Simulation summary

compound, space group, system, theory, remark, result, expt.
Ba2ZrRuO6, Fm-3m, -, r2SCAN, -, volume per atom 13.8 A^3/atom, -
Au3Cu2, P-3m1, +3.6% uniaxial strain along [11-20], PBEsol, doubtful, energy relative to the unstrained structure -1.044 meV/atom, -
AsMn3, Cmcm, "j: 1.0, double counting: fixed, bands: r2scan, kelvin: 600", r²SCAN+DMFT at 600 K with J = 1 eV and a fixed double counting, -, change in resistivity ρ on lowering the assumed scattering rate from Γ to Γ/10 0.00 %; thermoelectric power factor S²σ of the paramagnetic phase at 600 K from DMFT 0.6 μW/(cm K²); κe(600 K) from paramagnetic DMFT 5.1 W m-1 K-1, -
FMgPPb, P4/nmm, -, rev-vdW-DF2, -, electron effective mass 0.71 m0, -
InPS3Se, P1, -, r²SCAN and r²SCAN+rVV10, signs depend on the cell's orientation, EO coefficient r52 4.83 pm/V; EO coefficient r41 4.74 pm/V; EO coefficient r63 4.44 pm/V; EO coefficient r13 4.23 pm/V; EO coefficient r23 -4.21 pm/V; EO coefficient r51 4.19 pm/V, -
FrAcO2, P63/mmc, -, r2SCAN, -, energy separation ΔE to the next valence band 0.00 eV, -
S8V7, P3_121, (10-12) surface plane, r2SCAN, -, r2SCAN molecular adsorption energy of N2 -1.18 eV, -
GePt2Se2Sn, P2_1, -, AM05, -, theoretical bandgap 0.17 eV, -
Al2HfNb, P4/mmm, -, r2SCAN, -, theoretical fundamental gap including spin–orbit effects 0.00 eV, -
Cr4La3O12Sr, Cm, -, r2SCAN, -, total magnetic moment per atom 0.00 μ_B/atom, -
chalcopyrite AgGaS2, I-42d, +2.4% uniaxial strain along [110], MACE-MPA-0 (machine-learned potential), -, "energy relative to the unstrained structure 2.117 meV/atom; σ (uniaxial, tension positive) 1.263 GPa", -
Cu3MgO4, Pmm2, -, r2SCAN, -, theoretical direct band gap 0.14 eV, -
LaP2Rh2, P4/nmm, "(100) surface plane, LaP2Rh2 termination above LaP2Rh2", r2SCAN, -, half the trace of the surface stress tensor (tensile positive) 1.9 N/m, -
non-crystalline As21Sb46Se33, -, -, r²SCAN with HSE06's shift, "a learned potential made the glass; this method failed a lab check: Tauc gap, between like materials", theoretical Tauc gap 0.630 eV, -
Fd-3m Si(100) on Fd-3m La2Sn2O7(100), -, -, r²SCAN+rVV10 with HSE06 band edges, -, Ev(Si) - Ev(La2Sn2O7) 2.36 eV; Ec(Si) - Ec(La2Sn2O7) -0.960 eV, -
O12WY6, R-3, -1.5% biaxial strain in the (11-20) plane, PBEsol, -, volume per atom 13.1 A^3/atom, unstrained O12WY6 (R-3): volume = 13.45 Å³/atom (diffraction)
NaPSr, P-62m, -, HSE06, -, theoretical direct band gap 2.00 eV, -
Bi2FeHf2Pd, I-42d, -, r2SCAN, -, K/μ 2.30; longitudinal sound velocity 4.04 km s⁻¹; speed of sound (transverse waves) 2.12 km s⁻¹; Debye sound velocity vD 2.37 km s⁻¹; Debye temp. 256 K; minimum lattice thermal conductivity κ_min 0.61 W m-1 K-1, -
S2TeTi, Pmn2_1, -, rVV10, -, DOS near EF (about ±0.4 eV) 0.247 states/eV per atom; maximum zone-centre vibrational frequency of the computational cell 341.8 cm^-1; excess enthalpy over a mechanical mixture of P21/m TiS3 and P21/m TiTe3 -14.30 meV/atom, -
BaBr6In2, R3, -, r²SCAN+rVV10 shifted to the HSE06 gap, -, n∞ 2.06; ε_inf 4.23; refractive index at a wavelength of 589 nm 2.13; long-wavelength Δn 0.013; Δn at 589 nm 0.010; Abbe number 18, -
AuPt4, C2/m, -, EAM (force field), -, lowest q = 0 optical phonon frequency ν_opt (minus sign if imaginary) 33.65 cm^-1, -
ILi2O6Y, R-3, at 8 GPa, PBEsol, -, lowest q = 0 optical phonon frequency ν_opt (minus sign if imaginary) 162.6 cm^-1; mean electronic dielectric constant ε∞ 3.732; zero-frequency electronic refractive index (directional average) 1.932; Δn (ne − no) 0.029, -
cubic SiC2N4(100)/cubic BaZrO3(100) interface, -, -, r²SCAN+rVV10, -, shortest interatomic distance across the interface 1.63 angstrom; interface dipole potential 2.60 eV, -
O2Ti-II, -, "substitutional iridium impurity at the titanium site, 1 in 8", HISS, -, theoretical HOMO-LUMO gap 2.414 eV; total spin moment ms of the cell 1 Bohr magnetons; largest single-site spin moment (m_max) 0.615 Bohr magnetons, -